monoclinic Be2Li2O3 [#12] / PBEsol, of the electrons alone / real part of the refractive index 1.694 / birefringence magnitude 0.099
rhombohedral Bi2BaNa4 [#166] / r2SCAN+rVV10 / ρ 4.72 g cm⁻³ / energy of cohesion 2.38 eV per atom
orthorhombic CaLiAs [#62] / an optimally tuned hybrid with spin-orbit coupling / calculated E_gap 2.02 eV
cubic Hg3AsO4Br [#198] / DFT-r2SCAN / volume 17.2 Å^3/atom; vs experiment: volume 16.83 Å³/atom (diffraction)
Ag2InGaO4 [P-6m2] / DFT-PBE / calculated E_gap 0.31 eV
monoclinic HfSe2 (hafnium diselenide) [#14] / PET-OMAD-S (machine-learned potential) / shear modulus (VRH average) 39.04 GPa / VRH Young's modulus 96.10 GPa / Voigt-Reuss-Hill Poisson ratio ν_VRH 0.231 / longitudinal acoustic velocity (polycrystalline average) 3.640 km/s / transverse sound velocity v_t of the polycrystalline aggregate 2.154 km/s / Debye characteristic temperature from elastic data 253.0 K
tetragonal Ni4Nb5P4 [#87] / r2SCAN+rVV10 / largest principal plasma frequency 2.60 eV / range of the plasma energy ħω_p over all directions (highest minus lowest) 0.28 eV
hexagonal PdZr6Sb2 [#189] / phonons alone in r2SCAN, at 300 K / electron MFP at 300 K from r²SCAN 4.1 nm
tetragonal Y2CeO4Cl2 [#139] / DFT-r2SCAN / volume 15.7 Å^3/atom
AgHg2AsI2 [I-42d] / r2SCAN+rVV10 / total magnetic moment per atom 0.00 μB per atom
tetragonal Ba2S3 [#109] / DFT-HSE06 / calculated direct band gap 2.61 eV
cubic perovskite Rh3ScB / DFT-PBEsol / electronic density of states near the Fermi level (within about 0.2 eV) 0.625 states/eV per atom / direction-averaged Drude plasma frequency 3.767 eV / direction-averaged ρλ 11.92 10⁻¹⁶ Ω m²
KNaMg2H6 [Fm-3m] / r2SCAN+rVV10 / total magnetic moment per atom 0.00 μB per atom
orthorhombic Li4CsCl5 [#65] / DFT-PBE / volume 23.1 Å^3/atom
1T-TiTe2 [P-3m1] / r2SCAN+rVV10 / volume 27.3 Å^3/atom; vs experiment: volume 26.76 Å³/atom (diffraction)
cubic Sn4Ir4Sr3 [#217] / DFT-PBE / calculated E_gap 0.00 eV
LiAg3 [P63/mmc], +1% biaxial strain in the (0001) plane / LDA (VWN) / calculated E_gap 0.00 eV
tetragonal La2PbS4 [#122] / DFT-HSE06 / E_form -1.89 eV per atom
monoclinic Ga3Cu2Se4Br3 [#6] / r2SCAN+D4 / E_form -0.65 eV per atom
orthorhombic BeCuLi [#74] / DFT-r2SCAN / ρ 3.82 g cm⁻³ / energy of cohesion 3.09 eV per atom / D(E_F) 0.27 per eV per atom
orthorhombic TiTaN2 [#44] / DFT-PBEsol (remark: doubtful: it includes the strain energy of another functional's geometry) / E_form -1.48 eV per atom
tetragonal ZnTh2 [#140] / DFT (LDA) / E_form -0.13 eV per atom
tetragonal RhFe3 [#123], transition: Curie / PBE force theorem, mean field / mean-field Curie temperature from the magnetic force theorem 1875 K
orthorhombic FeZrSi [#62] / DFT-r2SCAN / max. atomic moment 2.35 Bohr magnetons / magnetisation μ_0M 0.51 T / unsigned degree of spin polarisation at E_F 45 % / energy gain of the FM state over the most stable alternative spin configuration 26 meV per magnetic atom